Calculated properties

crystal  space group  theory  remark  result  experiment
cubic SrRuO3  Pm-3m  TM  -  total magnetic moment per atom 0.41 μB per atom  SrRuO3 (orthorhombic distorted perovskite (GdFeO3 type), Pnma): saturation moment per atom 0.28 μB (high-field magnetization)
Mo3Ir on amorphous ZrO2  -  r²SCAN with HSE06 band edges  a learned potential made the glass; doubtful  hole injection barrier 3.87 eV  -
Sc2NiPtSb2  Pm  r2SCAN  -  elastic stiffness C46 4.0 GPa  -
ScZr3Ir4  Pmmm  r2SCAN  -  elastic stiffness C11 271 GPa; elastic stiffness C12 174 GPa; elastic stiffness C13 175 GPa; elastic stiffness C22 257 GPa; elastic stiffness C23 145 GPa; elastic stiffness C33 259 GPa  -